First-principles data

1. zinc-blende BeS [F-43m]: AM05 Hill shear modulus 65.98 GPa, polycrystalline Young's modulus (Hill) 160.5 GPa, c11 157.6 GPa, c12 62.77 GPa, c44 82.33 GPa
2. trigonal AlBP₂ [#156]: GGA-PBEsol Hill shear modulus 72.02 GPa, polycrystalline Young's modulus (Hill) 176.9 GPa, c11 201.5 GPa, c12 48.98 GPa, c13 46.50 GPa
3. tetragonal Nb₂VCN₂ [#107]: PET-OMAD-S (machine-learned potential) Hill shear modulus 152.2 GPa, polycrystalline Young's modulus (Hill) 387.6 GPa, c11 483.4 GPa, c12 272.2 GPa, c13 118.5 GPa, c33 580.6 GPa
4. ZB InP: PET-OMAD-S (machine-learned potential) Hill shear modulus 31.63 GPa, polycrystalline Young's modulus (Hill) 81.36 GPa, c11 90.43 GPa, c12 49.95 GPa, c44 42.66 GPa, Poisson's ratio from the Hill-averaged bulk and shear moduli 0.286; vs experiment: shear modulus 33 GPa, Young's modulus 89 GPa, C11 102.2 GPa (single crystal, 298 K), C12 57.6 GPa (single crystal, 298 K), C44 46 GPa, Poisson's ratio 0.36
5. Zr4Mo5Fe3 [C2/m]: PET-OMat-S (machine-learned potential) Hill shear modulus 44.91 GPa, polycrystalline Young's modulus (Hill) 122.8 GPa
6. CsCl-type CsBr: PET-OMAD-S (machine-learned potential) Hill shear modulus 9.07 GPa, polycrystalline Young's modulus (Hill) 22.76 GPa, c11 30.14 GPa, c12 8.05 GPa, c44 7.95 GPa, Poisson's ratio from the Hill-averaged bulk and shear moduli 0.254; vs experiment: shear modulus 8.84 GPa (CsCl structure, 293 K, Hill average of single-crystal constants, ultrasonic pulse), Young's modulus 22 GPa, C11 30.63 GPa (CsCl type, single crystal, 298 K), C12 8.4 GPa (single crystal, 293 K, ultrasonic), C44 7.5 GPa (CsCl type, single crystal, 298 K), Poisson's ratio 0.26 (cubic, 293 K, polycrystal average from single-crystal data)
7. Na4Br3F [Pm-3m]: GGA-PBE Hill shear modulus 12.67 GPa, polycrystalline Young's modulus (Hill) 31.78 GPa, Γ-point frequency of the computational cell's topmost phonon branch 184.2 cm^-1, Poisson's ratio from the Hill-averaged bulk and shear moduli 0.254, longitudinal sound velocity vl (polycrystalline) 3.620 km/s, polycrystalline transverse sound velocity 2.078 km/s
8. tetragonal TaRuNiAl [#99]: MACE-MPA-0 (machine-learned potential) (remark: doubtful: it relaxed to a cell whose proportions differ from the given one's by over 8%) Hill shear modulus 76.37 GPa, polycrystalline Young's modulus (Hill) 203.8 GPa, c11 292.1 GPa, c12 163.9 GPa, c13 168.4 GPa, c33 263.2 GPa
9. tetragonal NiPd [#141]: EAM (force field) Hill shear modulus 45.62 GPa, polycrystalline Young's modulus (Hill) 124.7 GPa, c11 183.7 GPa, c12 147.1 GPa, c13 137.8 GPa, c33 196.5 GPa
10. bct Si [I4/mmm]: GGA-PBEsol Hill shear modulus 44.32 GPa, polycrystalline Young's modulus (Hill) 113.0 GPa, c11 136.7 GPa, c12 58.91 GPa, c13 45.21 GPa; vs experiment: Si (Fd-3m): shear modulus 66.7 GPa (298 K, Voigt-Reuss-Hill average), Young's modulus 170 GPa (single crystal, bulk value)
11. cubic AlGa₃P₄ [#215]: GGA-PBEsol Hill shear modulus 51.00 GPa, polycrystalline Young's modulus (Hill) 127.6 GPa, Γ-point frequency of the computational cell's topmost phonon branch 429.9 cm^-1, ΔE_mix vs. F4̄3m GaP and F4̄3m AlP 3.146 meV per atom, Poisson's ratio from the Hill-averaged bulk and shear moduli 0.251, estimated Vickers hardness (empirical correlation) 7.701 GPa
12. trigonal BaK₂S₂ [#164]: GGA-PBE Hill shear modulus 12.96 GPa, polycrystalline Young's modulus (Hill) 33.14 GPa, c11 44.95 GPa, c12 18.83 GPa, c13 17.79 GPa